DFT results

1. intermetallic YZn$_{2}$ in Imma, #74: DFT (r2SCAN) energy of formation -0.45 eV/atom; vs lab value: formation enthalpy = -143.8 kJ/mol, or -0.4968 eV/atom (powder, 298 K, zinc vapour pressure by dew point)
2. C1 Fe2 Si3 Ta3 in P6$_{3}$/mcm, #193, no spin: DFT-PBE energy of formation -0.46 eV/atom
3. titanium silicide (Ti$_{2}$Si) in I4/mcm, #140: DFT (r2SCAN) energy of formation -0.71 eV/atom
4. yuanjiangite (AuSn): DFT-PBE (remark: doubtful: it includes the strain energy of another functional's geometry) energy of formation -0.14 eV/atom; vs lab value: formation enthalpy = -30.5 kJ/mol (hexagonal, 298 K)